First-principles data

r2SCAN+rVV10 predicts that LaOF in P4/nmm, #129 has a volume of 15.7 Å³ per atom. As measured, LaOF (R-3m) has a volume of 15.96 Å³/atom (diffraction).